MgCu2O4 (I4_1/a), at 300 kelvin / r2SCAN meta-GGA / a-axis lattice thermal conductivity of a single 100 nm grain: 4.7 W/mK / phonon thermal conductivity in the b direction inside one 100 nm grain: 4.7 W/mK / single-grain lattice thermal conductivity κl (c axis, 100 nm grain): 4.5 W/mK
SrAuP (P213), (001) surface, 13.1 Å film / r2SCAN+SOC (remark: doubtful: it includes the strain energy of another functional's geometry) / surface energy per unit area: 0.79 J/m²
Cd2K3CsH8 (P-3m1) / r2SCAN meta-GGA / energy separation ΔE to the next valence band: 0.13 eV
aluminum phosphate (AlPO4) (I-4) / MACE-MPA-0 (machine-learned potential) / atomic volume: 16.4 Å^3/atom [lab value: volume = 12.94 Å³/atom (diffraction)]